Calculated properties

palladium ditelluride (PdTe$_{2}$) [P-3m1, No. 164] / r2SCAN, from the Fermi surface / mean plasma frequency 5.60 eV; vs experiment: plasma energy 4.5 eV (in the basal plane, 10 K, infrared reflectivity)
D022 vanadium trialuminide [I4/mmm, No. 139] / r2SCAN, from the Fermi surface / mean plasma frequency 1.17 eV